With r2SCAN+rVV10 with HSE06 band edges, we obtain for an O vacancy (V_O) in SnPO₃F [P2₁/c, no. 14] (at (0.24, 0.58, 0.98), Wyckoff 4e, for the growth condition that minimizes the defect's E_f) (remark: further charges may be stable) a formation energy with Fermi level in mid gap of 1.19 eV.
With QSGW, we obtain for Sr₂CaWO₆ [P2₁/c, no. 14] (r²SCAN-relaxed geometry) a theoretical least direct gap of 6.45 eV. In experiments on Sr2CaWO6 (P21/c), the band gap is 3.6 eV (powder, diffuse reflectance).
With r2SCAN+rVV10, we obtain for non-crystalline titanium niobium hafnium oxide (Ti₀.₆₉Nb₀.₁₉Hf₀.₁₂O₂.₀₉₅) (remark: a learned potential made the glass) an electronic dielectric constant of 5.36 and a static dielectric constant of 29.0.
With r²SCAN, we obtain for TaSb₂ [C2/m, no. 12] a sunlight absorbed by an opaque piece of 52 %, a daylight through a 10 nm film of 20 %, a width of hyperbolic range of 0.00 eV and a mean interband ε2 from 800 to 2500 nm of 17.
With r²SCAN, we obtain for CaSc₃Pd₄ [R3̄m, no. 166] a field gradient Vzz (Ca) of -0.39 ×10²¹ V/m², a field gradient's asymmetry (Ca) of 0.00, a quadrupole coupling size (Ca) of 0.381 MHz and a highest NQR line (Ca) of 0.082 MHz.
With HSE06, we obtain for AuScO₂ [R3̄m, no. 166] a theoretical band gap of 2.95 eV.
With r2SCAN with HSE06 band edges, we obtain for a Bi vacancy (V_Bi) in BiTeO₄ [C2, no. 5] (4c lattice site at (0.23, 0.51, 0.1) in reduced coordinates) (remark: further charges may be stable) a transition level above valence band (+1/0) of 1.52 eV, a transition level below conduction band (+1/0) of 2.22 eV, a transition level above valence band (0/-1) of 1.55 eV and a transition level below conduction band (0/-1) of 2.19 eV.
Calculations on Ti₂Pt₃Zn₂ [R3̄m, no. 166] with r²SCAN (remark: metallic, and in good metals electrons carry most of the heat) yield a bulk over shear modulus of 5.47, a longitudinal sound speed of 4.09 km/s, a transverse sound speed of 1.57 km/s, a mean sound speed of 1.78 km/s, a Debye temperature of 210 K and a minimum lattice thermal conductivity of 0.63 W/(m K).
With r²SCAN, we obtain for Sr5Ag2 [C2/c] a shear modulus of 6.6 GPa, a Young's modulus of 17.7 GPa, a Poisson ratio of 0.34, a density of 3.74 g/cm³, a hydrostatic bulk modulus of 17.8 GPa and a universal anisotropy index of 2.7.
With r²SCAN, we obtain for Zn5TeSe4 [I-4m2] a mean on site force constant (Zn) of 95 N/m, a mean on site force constant (Te) of 142 N/m and a mean on site force constant (Se) of 134 N/m.
With r²SCAN, we obtain for KSeO₂Br [P2₁/m, no. 11] a bulk modulus of 13 GPa.
Calculations on RbKAs₃ [Fmmm, no. 69] with r2SCAN+rVV10 yield an electron mass (along a) of 0.30 m_e, an electron mass (along c) of 1.2 m_e and an electron mass (along b) of 2.2 m_e.
With r²SCAN, we obtain for ThCd2 [P6/mmm] a nearest neighbours (Cd–Cd) of 2.93 Å and a nearest neighbours (Th–Cd) of 3.39 Å.
Calculations on Be substituting for Ga adjacent to Zn substituting for Ga (Be_Ga–Zn_Ga) in monoclinic Ga₂O₃ with HSE06 yield a net spin moment (charge 0) of 0 μB, a net spin moment (charge -1) of 1 μB and a net spin moment (charge -2) of 0 μB.
Calculations on a-Ti-Al-B (25 at.% Al and 6 at.% B, balance Ti) with r²SCAN (remark: a learned potential made the glass) yield a density of 4.134 g/cm³ and a formation energy of -0.152 eV/atom.
With r²SCAN, we obtain for Ti₅N₂ [C2/c, no. 15] a formation energy of -1.22 eV per atom.